Calculated properties

compound	space group	case	method	remark	result	experimental value
monoclinic Sr2MgAlIn2	Cm	+1.5% uniaxial strain along [010]	PBEsol	-	lowest optical phonon at the zone centre (negative if imaginary) 65.79 cm⁻¹	-
Pt3Sn(111) contact to single-layer MoSe2	-	-	r2SCAN+rVV10	-	unrelaxed work of separation 0.950 J/m²; spacing 2.658 Å; work function of the contact 5.247 eV; change of vacuum level on adding the sheet -0.626 eV	-
triclinic C19H13BrO3S	P-1	Br vacancy (V_Br)	r2SCAN+rVV10 with HSE06 band edges	-	transition level above valence band (0/-1) 2.91 eV; transition level below conduction band (0/-1) 0.61 eV	-
Ti5Si3/Ga2AsSb(001)	-	-	r2SCAN	-	interface energy 0.485 J/m²	-
PbBiVO5	P-1	-1% uniaxial strain along [001]	PBEsol	-	lowest optical phonon at the zone centre (negative if imaginary) 44.04 cm⁻¹; mean electronic relative permittivity 5.361; long-wavelength refractive index (mean over directions) 2.315	-
Ra2YUO6	I4/m	-	r2SCAN+U	-	field gradient Vzz (Ra) -9.15 ×10²¹ V/m²; field gradient's asymmetry (Ra) 0.00; field gradient Vzz (Y) 0.046 ×10²¹ V/m²; field gradient's asymmetry (Y) 0.02	-
monoclinic Cu2MgSiSeS3	Cm	-	r2SCAN	signs depend on the cell's orientation	Pockels coefficient (r31) -0.15 pm/V; Pockels coefficient (r11) -0.14 pm/V; Pockels coefficient (r62) -0.11 pm/V; Pockels coefficient (r21) 0.03 pm/V	-
monoclinic Ag3Au6Zn	P21/m	-	r2SCAN	-	mean Bader basin volume (Ag) 15.8 Å³; mean Bader basin volume (Au) 18.7 Å³; mean Bader basin volume (Zn) 11.4 Å³	-
tetragonal Li2InBS4	I-4	-	PBEsol	-	shear modulus (Hill average) 23.33 GPa; Young's modulus (Hill average) 60.79 GPa; elastic constant C11 76.41 GPa; elastic constant C12 30.05 GPa; elastic constant C13 45.58 GPa	-
rhombohedral cadmium cyanamide	R-3m	-	fully quasi-harmonic phonons in HSE06 (with r2SCAN's k-mesh correction)	-	mean linear thermal expansion at 300 K in the full quasi-harmonic approximation by HSE06 13.3 10⁻⁶/K	-
CaCu3O4	Pm-3n	-	r2SCAN	-	field gradient Vzz (Ca) 0.25 ×10²¹ V/m²; field gradient's asymmetry (Ca) 0.53; quadrupole coupling size (Ca) 0.244 MHz; highest NQR line (Ca) 0.051 MHz; field gradient Vzz (Cu) -1.28 ×10²¹ V/m²; field gradient's asymmetry (Cu) 0.73	-
HfNbN2	Fd-3m	-	PBEsol	-	bulk modulus 305 GPa	-
tetragonal Ba3Sc2O5F2	I4/mmm	-	r2SCAN	-	electron mass (in the ab plane) 0.68 m_e; electron mass (along c) 0.90 m_e	-
orthorhombic AgPdInO4	Imma	-	r2SCAN	-	shear modulus 34.3 GPa; Young's modulus 95.0 GPa; Poisson ratio 0.38; density 7.07 g/cm³; hydrostatic bulk modulus 134 GPa; universal anisotropy index 0.63	-
ZnRh2O4(100) (Fd-3m) covered by SrAgP(10-10) (P63/mmc)	-	-	r2SCAN+rVV10	-	work of separation 2.15 J/m²; shortest distance across 2.24 Å	-
orthorhombic Ca2NpO5	Cmcm	-	r2SCAN	-	sizes of spin moments (with spin-orbit coupling, Np) 0.91 μB	-
C2/m Ni3Sn4(100) on P21 AsS2(100)	-	-	r2SCAN+rVV10	-	shortest distance across 2.13 Å	-
hexagonal lithium borocarbide	P63/mmc	-	r2SCAN	-	bulk modulus 159 GPa	-
Hf6MnAl2	P-62m	-	r2SCAN + spin-orbit coupling	-	orbital moments (spins along [120], Mn) -0.048 μB	-
La3CuGeSe7	P63	-	PBE	-	lattice constant a 10.805 Å; lattice constant c 6.211 Å	a = 10.62 Å (hexagonal)
orthorhombic titanyl sulfate	Pnma	electrons in the conduction band	r2SCAN + spin-orbit coupling	-	Seebeck coefficient at 300 K (doping 1e+18 per cm³) -693 μV/K; Seebeck coefficient at 300 K (doping 1e+19 per cm³) -494 μV/K; Seebeck coefficient at 300 K (doping 1e+20 per cm³) -297 μV/K; Seebeck coefficient at 300 K (doping 1e+21 per cm³) -93 μV/K	-
tetragonal HfCo2Ga5	I4/mmm	-	r2SCAN	-	mean Bader basin volume (Hf) 14.7 Å³; mean Bader basin volume (Co) 12.2 Å³; mean Bader basin volume (Ga) 14.9 Å³	-
cubic Cs2LiYI6	Fm-3m	-	r2SCAN	without LO-TO splitting	highest zone-center phonon frequency 187 cm-1	-
tetragonal Nb2FePt	P4/mmm	-	r2SCAN	-	field gradient's asymmetry (Nb) 0.00; field gradient Vzz (Fe) -0.75 ×10²¹ V/m²; field gradient's asymmetry (Fe) 0.00	-
tetragonal YBiOS2	P4/nmm	at 600 K	r2SCAN+rVV10	-	frequency below which heat is carried (50%) 84 cm-1; frequency below which heat is carried (90%) 424 cm-1	-
orthorhombic ordered Hf0.5Ti0.5O2	P21212	-	r2SCAN	-	computed least direct gap 3.10 eV	-
orthorhombic calcium indium sulfide	Cccm	-	r2SCAN	-	highest phonon frequency 376 cm-1; mean phonon frequency 185 cm-1; Debye temperature of the mean phonon frequency 355 K; widest phonon gap 9 cm-1; zero point energy 34.4 meV/atom; isochoric specific heat at 298 K 0.404 J/(g K)	-
tetragonal Y2PtCu3Ge4	P-4m2	-	r2SCAN	-	states at Fermi level with spin-orbit coupling 0.31 per eV per atom	-
tetragonal scandium niobate	P-4m2	-	QSGW	-	computed band gap 4.00 eV	ScNbO4 (P2/c): optical gap = 4.8 eV (from a fit with excitons, not a Tauc plot, at room temperature, by diffuse reflectance, on a powder)
orthorhombic ZnFeAlO4	Imma	-	r2SCAN+U	-	rms displacement along one axis at 0 K (Zn) 0.039 Å; rms displacement along one axis at 0 K (Fe) 0.038 Å; rms displacement along one axis at 0 K (Al) 0.043 Å; rms displacement along one axis at 0 K (O) 0.050 Å	-
monoclinic Sr4BiO7	P21	-	r2SCAN and HSE06	-	elastic constant (C11) 165 GPa; elastic constant (C12) 49.9 GPa; elastic constant (C13) 80.0 GPa; elastic constant (C22) 118 GPa; elastic constant (C23) 57.0 GPa; elastic constant (C33) 144 GPa	-
Li5Ni5Sn2O12	C2	-	HSE06	-	sizes of the largest moments within atomic spheres (Ni) 1.69 μB; sizes of the largest moments within atomic spheres (O) 0.13 μB	-